crystal	space group	case	experimental value	method	result
ThLiCsTe3	Cmcm, no. 63	element: Cs	-	PBEsol, harmonic, at constant volume	harmonic heat capacity at 298 K by PBEsol 143.4 J/(mol K)
zinc-blende InP	F-43m	-	linear thermal expansion coefficient 4.5 10⁻⁶/K (cubic), Grüneisen parameter 0.6 (high-temperature value, thermal expansion), heat capacity 47 J/(mol K) (zincblende), standard entropy 59.8 J/(mol K) (298.15 K, evaluated compilation)	DFT-PBEsol	mean linear thermal expansion coefficient at 300 K 4.411 10⁻⁶/K; mean Grüneisen parameter at 300 K 0.597; heat capacity at constant pressure at 300 K 45.32 J/(mol K); entropy at 298.15 K 64.68 J/(mol K)